DFT results

formula; symmetry; case; theory; remark; result; experiment
monoclinic SrCO3; C2/m, monoclinic; -; r2SCAN; -; volume 14 Å³ per atom; SrCO3 (Pnma): volume 12.95 Å³/atom (diffraction)
orthorhombic CrCuFr2Se4; Fddd, orthorhombic; -; r2SCAN+rVV10; -; "field gradient Vzz (Fr) 10.7 ×10²¹ V/m²; field gradient's asymmetry (Fr) 0.93; field gradient Vzz (Cu) -2.03 ×10²¹ V/m²; field gradient's asymmetry (Cu) 0.21; quadrupole coupling size (Cu) 10.8 MHz; highest NQR line (Cu) 5.45 MHz"; -
rhombohedral K2TiO6H6; R-3, rhombohedral; -; r2SCAN+rVV10; -; "electrons per atom (filled shells, K 3p) 6.0; band centre from the valence band top (filled shells, K 3p) -10.98 eV; electrons per atom (filled shells, Ti 3d) 1.9; band centre from the valence band top (filled shells, Ti 3d) -3.03 eV; electrons per atom (filled shells, O 2p) 5.1; band centre from the valence band top (filled shells, O 2p) -2.27 eV"; -
rhombohedral AgCN; R3m, rhombohedral; -; HSE06+D3; -; computed band gap 4.4 eV; -
monoclinic SrInP2O8; C2/m, monoclinic; -; r2SCAN; -; volume 14 Å³ per atom; -
monoclinic GeSi13; Cm, monoclinic; -0.8% uniaxial deformation along [010]; r2SCAN; -; "lattice constant a 16.85 Å; lattice constant b 3.827 Å; lattice constant c 9.456 Å; density 2.573 g/cm³; mean distance to the nearest neighbour 2.353 Å; shortest distance from Ge to its first shell of neighbours 2.379 Å"; -
tetragonal Al6Rh4NbTa; I4/mmm, tetragonal; -; HSE06; -; "density of states within about 0.4 eV of the Fermi level 0.275 states/eV per atom; highest zone-centre vibration of the computed cell 415.2 cm⁻¹; energy of mixing from NbRh2Al3 and TaRh2Al3 in the P4/mmm structure 2.333 meV/atom"; -
In0.0625Al0.1875Ga0.75Sb/In0.875Ga0.125As0.8125Sb0.1875 on GaSb(110); -; -; HSE06 + SOC; -; "electron barrier from the first layer into the second -1.011 eV; hole barrier from the first layer into the second 0.395 eV; computed first layer's gap 0.765 eV; computed second layer's gap 0.149 eV"; -
rhombohedral FeYO3; R-3c, rhombohedral; -; r2SCAN+U; -; formation energy -2.8 eV per atom; -
triclinic CrPb2F6; P-1, triclinic; -; HSE06; -; computed band gap 3.8 eV; -
rhombohedral CuPt2Li6; R-3m, rhombohedral; -; r2SCAN; -; "unscreened plasma energy of free electrons 5.78 eV; least unscreened plasma energy over polarisations 4.55 eV; lowest plasmon 7.57 eV; plasmonic quality −ε1/ε2 at 633 nm 0.51; sunlight absorbed by an opaque piece 38 %"; -
monoclinic Sr2CuP2O8; C2/m, monoclinic; T/K = 300; r2SCAN; -; "cubic forces at classical thermal displacements percent of harmonic 14; four phonon percent of heat carrying phonons scattering 15; tunnelling percent of conductivity 9"; -
orthorhombic Cd2GeAs4; Pnma, orthorhombic; Sb atom occupying a Cd lattice site, 1 of 8 replaced; r2SCAN; doubtful; substitution energy 1.7 eV; -
SrCu4Sb2; R-3m; -; r2SCAN+SOC; -; density of states within about 0.2 eV of the Fermi level 0.265 states/eV per atom; -
Sc12Co5In; Immm; -; r2SCAN; -; "mean Bader basin volume (Sc) 14.1 Å³; mean Bader basin volume (Co) 26.0 Å³; mean Bader basin volume (In) 41.2 Å³"; -
triclinic Ag4NaF7; P1, triclinic; -; r2SCAN; -; "electron density of states mass 12 m_e; effective density of conduction states at 300 K 1.1e+21 per cm³; distance to the next conduction band of its spin 0.06 eV; hole mass 12 m_e; hole density of states mass 12 m_e; effective density of valence states at 300 K 1e+21 per cm³"; -
orthorhombic Ni4Zr3Sb2As2; Fmm2, orthorhombic; neutral Sb vacancy defect, 33-atom cell, chemical potentials of the pure elements; LDA; doubtful: it includes the strain energy of another functional's geometry; formation energy 4.9 eV; -
triclinic C6H10ClNO2; P-1, triclinic; -; HSE06+BSE; -; "binding energy of the lowest direct exciton 2.428 eV; energy of the lowest bright exciton 5.767 eV; refractive index at 589 nm with excitons 1.677"; -
monoclinic AuPtBaSb2; P2_1/m, monoclinic; -; r2SCAN+rVV10; -; "states at the Fermi level per eV per atom of its element (Ba 5d) 0.41; states at the Fermi level per eV per atom of its element (Pt 5d) 0.47; states at the Fermi level per eV per atom of its element (Au 5d) 0.10; states at the Fermi level per eV per atom of its element (Sb 5s) 0.059; states at the Fermi level per eV per atom of its element (Sb 5p) 0.51"; -
triclinic InAg2AsS4; P1, triclinic; -; HSE06; -; "computed least direct gap 1.62 eV; computed band gap with spin-orbit coupling 1.51 eV"; -
Rb2Cu2TiS4; P42/mcm; at 600 K; r2SCAN; -; "frequency below which heat is carried (50%) 43 cm-1; frequency below which heat is carried (90%) 120 cm-1"; -
trigonal Al2Ga3Y; P-3m1, trigonal; -; r2SCAN; -; bulk modulus 78 GPa; -
orthorhombic Zn3PtLa; Cmcm, orthorhombic; (110) surface, terminated by Zn over La; r2SCAN; -; tensile surface stress averaged over directions 1.3 N/m; -
cubic Zn3MgS4; P-43m, cubic; Li atom occupying a Zn lattice site, under the most favorable growth conditions for the defect; r2SCAN with HSE06 band edges; further charges may be stable; "formation energy with Fermi level at valence band top (charge +1) 1.58 eV; formation energy with Fermi level at valence band top (charge 0) 1.27 eV; formation energy with Fermi level at valence band top (charge -1) 1.77 eV"; -
rhombohedral NdAl3B4O12; R32, rhombohedral; -; r2SCANh; 4f levels left out; "computed least direct gap 6.97 eV; computed band gap with spin-orbit coupling 6.87 eV"; -
Ba5Te4S; Immm; -; HSE06; -; computed band gap 2.3 eV; -
RhPtAuIn; F-43m; -; r2SCAN; -; volume 16 Å³ per atom; -
cubic Sn6SiO8; F-43m, cubic; (100) surface, terminated by a half layer of Sn over 2 O; r2SCAN; -; "empty surface states below conduction bottom 0.15 eV; tensile surface stress averaged over directions 0.1 N/m"; -
tetragonal GaAu4Sr2Ge3; P-4m2, tetragonal; -; r2SCAN; -; "reflectance (450 nm) 48 %; reflectance (550 nm) 53 %; reflectance (633 nm) 56 %; reflectance (650 nm) 57 %"; -
cubic IrKRb2H6; Fm-3m, cubic; -; r2SCAN; -; "mean Bader charge (Rb) 0.79 e; mean Bader charge (K) 0.81 e; mean Bader charge (Ir) 0.15 e; mean Bader charge (H) -0.42 e"; -
rhombohedral U3PbRb2O12; R-3m, rhombohedral; -; r2SCAN; -; formation energy -2.7 eV per atom; -
triclinic AlInZnTe3Se; P1, triclinic; holes; HSE06 + SOC; -; "Seebeck coefficient at 300 K (doping 1e+18 per cm³) 396 μV/K; Seebeck coefficient at 300 K (doping 1e+19 per cm³) 210 μV/K; Seebeck coefficient at 300 K (doping 1e+20 per cm³) 91 μV/K; Seebeck coefficient at 300 K (doping 1e+21 per cm³) 52 μV/K"; -